Computed values

Calculations on C22H12Br2N2O2 (Pc) with r2SCAN+rVV10 yield a theoretical Eg (direct) of 1.55 eV.
Calculations on VOI (Pmmn) with HSE06 yield a theoretical Eg (direct) of 1.86 eV and a theoretical band gap in the presence of spin-orbit coupling of 1.69 eV.
Calculations on NaIn(TeO3)2 (Pbca) with HSE06 yield a theoretical Eg (direct) of 4.34 eV, a theoretical band gap in the presence of spin-orbit coupling of 4.29 eV and a theoretical minimum direct band gap with spin-orbit coupling of 4.29 eV.
With r2SCAN, we obtain for BaGd2CuO5 (Pnma) a theoretical Eg (direct) of 1.66 eV.
With HSE06, we obtain for CsNO3 (cesium nitrate) (R3m) a theoretical Eg (direct) of 5.27 eV.
Calculations on olivine-type LiScSiO4 with HSE06 yield a theoretical Eg (direct) of 6.65 eV and a theoretical band gap in the presence of spin-orbit coupling of 6.65 eV.
With HSE06, we obtain for Ag2IBr (I-42d) a theoretical Eg (direct) of 2.43 eV, a theoretical band gap in the presence of spin-orbit coupling of 2.23 eV and a theoretical minimum direct band gap with spin-orbit coupling of 2.23 eV.
Calculations on Li3Tl3MgBr8 (R-3m) with HSE06 yield a theoretical Eg (direct) of 3.47 eV, a theoretical band gap in the presence of spin-orbit coupling of 2.49 eV and a theoretical minimum direct band gap with spin-orbit coupling of 3.25 eV.
With r2SCAN, we obtain for YSc2N3 (P-3m1) a theoretical Eg (direct) of 1.12 eV.
In the lab, SiSe2 (phase not stated) shows a band gap of 2.4 eV. With GW (G0W0 from r2SCAN), we obtain for orthorhombic silicon diselenide a theoretical Eg (direct) of 3.73 eV, a Z(VBM) of 0.78, a CBM quasiparticle weight Z of 0.80, a theoretical band gap in the presence of spin-orbit coupling of 3.49 eV and a theoretical minimum direct band gap with spin-orbit coupling of 3.73 eV.
Calculations on Ni2In2O5 (P-1) with r2SCAN+U yield a theoretical Eg (direct) of 1.36 eV.
Measurements on BaSrTi2O6 (alloy, Pm-3m) find a smallest direct gap of 3.96 eV (film, optical transmittance) and a band gap of 3.46 eV (film, optical absorption edge). With HSE06, we obtain for BaSrTi2O6 (BST50) (P4/mmm) a theoretical Eg (direct) of 3.52 eV, a theoretical band gap in the presence of spin-orbit coupling of 3.29 eV, a density of 5.68 g/cm3 and a formation energy with respect to competing phases of 6 meV/atom.
Calculations on InAl2Sb3 (Cc) with HSE06 yield a theoretical Eg (direct) of 1.62 eV and a theoretical band gap in the presence of spin-orbit coupling of 1.39 eV.
With HSE06, we obtain for InSiSe3 (P-31m) a theoretical Eg (direct) of 2.11 eV and a theoretical band gap in the presence of spin-orbit coupling of 1.62 eV.
Calculations on Ce4N2Te2Se (C2/m) with HSE06 yield a theoretical Eg (direct) of 0.72 eV.
Calculations on Ba4Zr3S10 (I4/mmm) with GW (G0W0 from r2SCAN) yield a theoretical Eg (direct) of 1.88 eV, a Z(VBM) of 0.74, a CBM quasiparticle weight Z of 0.77, a theoretical band gap in the presence of spin-orbit coupling of 1.51 eV and a theoretical minimum direct band gap with spin-orbit coupling of 1.83 eV.
With r2SCAN, we obtain for SrMg3GeN4 (I4_1/a) a theoretical Eg (direct) of 2.91 eV.
Calculations on Ba4B11O20F (Cmc21) (on the r2SCAN structure) with G0W0 from r2SCAN yield a theoretical Eg (direct) of 8.02 eV.
With HSE06, we obtain for Na2Ru3O8 (C2/m) a theoretical Eg (direct) of 1.54 eV.
With HSE06, we obtain for Ca3Ga2P4 (Pnnm) a theoretical Eg (direct) of 1.34 eV and a theoretical band gap in the presence of spin-orbit coupling of 1.33 eV.
With HSE06, we obtain for Cu2CdGeTeS3 (Cm) a theoretical Eg (direct) of 1.21 eV, a theoretical band gap in the presence of spin-orbit coupling of 1.16 eV and a theoretical minimum direct band gap with spin-orbit coupling of 1.16 eV.
Calculations on Na2PdO2 (Cmc21) with r2SCAN yield a theoretical Eg (direct) of 2.29 eV.
With HSE06, we obtain for C3H2CuN7 (P2_1/c) a theoretical Eg (direct) of 3.64 eV and a theoretical band gap in the presence of spin-orbit coupling of 3.62 eV.
Calculations on KNaCo2Br8 (P1) with HSE06 yield a theoretical Eg (direct) of 2.09 eV.